Simulation summary

AgZn2 (space group No. 227) / PBEsol, quasi-harmonic to first order, at constant pressure / isobaric heat capacity C_p at 300 K (PBEsol): 77.1 J/(mol K)
Ta3TiC4 (space group P4/mmm) / GGA-PBEsol / S_298.15: 148.08 J/(mol K)
NaSr2Sn3 (space group Cmcm) / PET-OMAD, quasi-harmonic to first order, at constant pressure, on a structure that the potential relaxed and DFT didn't / MLIP-predicted specific heat at constant pressure at 300 K: 151.2 J/(mol K)
L12 AuCu3 (space group Pm-3m) / PET-OMAD-S (machine-learned potential) / min. optical phonon freq. at Γ (imag. as negative): 116.3 1/cm / average linear thermal expansion coefficient at 300 K: 17.43 ppm/K / Grüneisen coefficient at a temperature of 300 K: 2.548 / C_p at 300 K: 99.24 J/(mol K) / S_298.15: 145.36 J/(mol K) [observed: linear thermal expansion coefficient 15.9 10⁻⁶/K (Cu3Au I, ordered, 293 K), heat capacity 24.5 J/(mol K) for Cu0.75Au0.25 (298.15 K, isothermal calorimetry), standard entropy 37.15 J/(mol K) for Cu0.75Au0.25 (S(298.15 K) - S(0) from isothermal calorimetry)]
PbF2 (space group Fm-3m), at 15 GPa / PET-OMAD-S (machine-learned potential) / min. optical phonon freq. at Γ (imag. as negative): 193.8 1/cm / average linear thermal expansion coefficient at 300 K: 8.853 ppm/K / Grüneisen coefficient at a temperature of 300 K: 1.473 / C_p at 300 K: 69.06 J/(mol K) / S_298.15: 93.99 J/(mol K) [observed: PbF2 (beta, Fm-3m) at ambient pressure: standard entropy 114.43 J/(mol K); PbF2 (cubic, Fm-3m) at ambient pressure: linear thermal expansion coefficient 29 10⁻⁶/K (single crystal); PbF2 (fluorite, Fm-3m) at ambient pressure: Grüneisen parameter 0.8 (low-temperature limit); PbF2 (β, Fm-3m) at ambient pressure: heat capacity 74.266 J/(mol K) (298.15 K)]
Zr3O (space group No. 182) / PBEsol, quasi-harmonic to first order, at constant pressure / isobaric heat capacity C_p at 300 K (PBEsol): 91.6 J/(mol K)
LuBi2O4I (space group No. 123) / r²SCAN, quasi-harmonic to first order, at constant pressure, with the electrons' part, if any / r2SCAN-calculated heat capacity Cp at 300 K: 176.0 J/(mol K)